- orthorhombic La3LuSe6 (Pnnm): r²SCANh lattice constant a 14.755 angstrom, b-axis lattice constant 17.754 angstrom, lattice constant c 4.182 angstrom; vs experiment: a = 14.62, b = 17.574, c = 4.154 Å (single crystal, 193 K, single-crystal X-ray diffraction, on the paper's own axes)